Calculated properties

HSE06@PBE predicts that ordered Mg0.25Zn0.75O (Cm) (+1% uniaxial strain along [001]) has a computed E_g^dir of 3.106 eV. When Mg0.25Zn0.75O (alloy, wurtzite, P63mc) is measured, the band gap is 3.8 eV (film, 300 K, optical absorption). MACE-MPA-0 (machine-learned potential) gives Hf2CN (P4/mmm) an average volume per atom of 11.9 Å³ per atom. a learned potential, quasi-harmonic to first order, on a structure that the potential relaxed and DFT didn't gives LaTeBr (P4/nmm) an orientationally averaged coefficient of linear thermal expansion α at room temperature from a machine-learned interatomic potential of 13.5 10⁻⁶/K, a MLIP-predicted mean CLTE, 300 K to 1000 K of 13.7 10⁻⁶/K, a Grüneisen γ (300 K, ML potential) of 1.79, a thermal pressure coefficient αK_T at room temperature (MLIP) of 2.42 MPa/K, a linear thermal expansion coefficient along the a axis at room temperature from a machine-learning potential of 13.7 10⁻⁶/K and an α_b (300 K, MLIP) of 13.7 10⁻⁶/K. r²SCAN gives ordered Hf0.5Ti0.5O2 (P2/c) (temperature: 300) a lattice contribution to the thermal conductivity at room temperature, maximized over direction (Boltzmann equation, r2SCAN functional) of 5.99 W/mK, a κ_L (avg., isotopically pure, 300 K, r2SCAN-BTE) of 4.77 W/mK, a four-phonon (4ph) share of scattering among the phonons responsible for heat transport at room temperature from the Peierls–Boltzmann equation in r2SCAN of 4 % and a phonon MFP at 50% of cumulative κ_L at room temperature from the Boltzmann transport equation with r2SCAN of 8.4 nm.